Q: What does r2SCAN+rVV10 give for InGaS3 (space group No. 169)?
A: The mass density is 4.00 g/cc, the energy relative to the most stable decomposition products is 6 meV atom⁻¹ and the E_coh is 3.76 eV atom⁻¹.

Q: What does r²SCAN give for a (14-50)-oriented Bi6MoO12 surface (space group No. 148)?
A: The valence band maximum below the vacuum level is 4.79 eV.

Q: What does DFT-LDA give for a (110)-oriented Cs2RbFeF6 surface (space group No. 225) (9.7 Å thick layer)?
A: The surface electron affinity is 4.12 eV.

Q: What does r2SCAN with HSE06 band edges give for Li incorporated on the Zn sublattice in zinc silicate phase II (remark: further charges may be stable)?
A: The zero-phonon transition energy for electron capture by the q = 0 defect is 3.34 eV, the lattice relaxation energy for electron capture by the 0 charge state is 1.20 eV, the mean phonon energy ħω for electron capture at q = 0 is 72 meV, the lower limit on the Huang–Rhys factor for electron capture by a center of charge 0 is 16.7, the classical electron capture barrier for charge state 0 is 0.95 eV and the PL band maximum ħω_max for radiative capture of a CBM electron in charge state 0 is 2.14 eV.

Q: What does r2SCAN + SOC give for Hf2Co2Pt (space group No. 127)?
A: The μ₀M_spin is 0.23 T.

Q: What does r2SCAN shifted to the HSE06 gap give for Ba4AlIr2O10 (space group No. 36)?
A: The refractive index at 589 nm for light polarized along a is 1.30, the n_b(589 nm) is 2.35 and the refractive index at 589 nm for light polarized along c is 1.89.

Task: estimate the r2SCAN with HSE06 band edges result for Ni incorporated on the vanadium sublattice in BaV8O21 (space group No. 2) (2i site, fractional coordinates 0.46, 0.18, 0.08, growth regime where this defect forms most readily) (remark: further charges may be stable).
Answer: defect formation energy of the +3 charge state for E_F at the valence band edge -0.09 eV, defect formation energy of the +2 charge state for E_F at the valence band edge 0.89 eV, defect formation energy of the +1 charge state for E_F at the valence band edge 2.04 eV, defect formation energy of the 0 charge state for E_F at the valence band edge 3.64 eV, defect formation energy of the -1 charge state for E_F at the valence band edge 5.04 eV and defect formation energy of the -2 charge state for E_F at the valence band edge 6.77 eV

Task: estimate the r²SCAN result for Ce2EuS2F4 (space group I4/mmm).
Answer: imaginary part of the interband dielectric function at 0.5 eV 7.6, imaginary part of the interband dielectric function at 0.75 eV 1.7, imaginary part of the interband dielectric function at 1 eV 0.92, imaginary part of the interband dielectric function at 1.25 eV 0.98, imaginary part of the interband dielectric function at 1.5 eV 0.90 and imaginary part of the interband dielectric function at 2 eV 0.18

Q: What does DFT-LDA give for hexagonal indium nitride?
A: The cell volume per atom is 15.3 A^3/atom.
When it is measured, the volume is 15.39 Å³/atom (diffraction).

Task: estimate the HSE result for ordered Ta0.5Nb0.5Sn2 (space group No. 97) (ε_biax = +4.5% in the (110) plane, all other strains zero).
Answer: DOS near E_F (about ±0.2 eV) 0.477 states/eV per atom, ΔE vs. the undeformed cell 64.00 meV atom⁻¹ and mean in-plane stress (negative in compression) 8.970 GPa

Q: What does r²SCAN give for La8CuAg2 (space group C2/m)?
A: The real permittivity ε′ at 633 nm is -14 and the imaginary dielectric function ε_2(633 nm) is 22.

Task: estimate the GGA-PBEsol result for Y2Rh3Sn5 (space group No. 36).
Answer: formation energy -0.76 eV atom⁻¹

Q: What does r2SCAN+rVV10 give for a (101)-oriented TlCdBr3 surface (space group No. 62) (outermost layer Br, subsurface Tl)?
A: The surface formation energy is 0.24 J/m^2.

Q: What does r²SCAN give for TaNbCo (space group No. 69)?
A: The cell volume per atom is 15.3 A^3/atom.

Q: What does DFT-LDA give for MgSn3O4 (space group No. 38)?
A: The cell volume per atom is 16.7 A^3/atom.

Task: estimate the revTPSS result for Fe2CoPt2Ni3 (space group No. 47).
Answer: DOS near E_F (about ±0.2 eV) 0.568 states/eV per atom, spin polarisation near the Fermi level -39.08 % and largest atomic spin magnetic moment 3.026 μ_B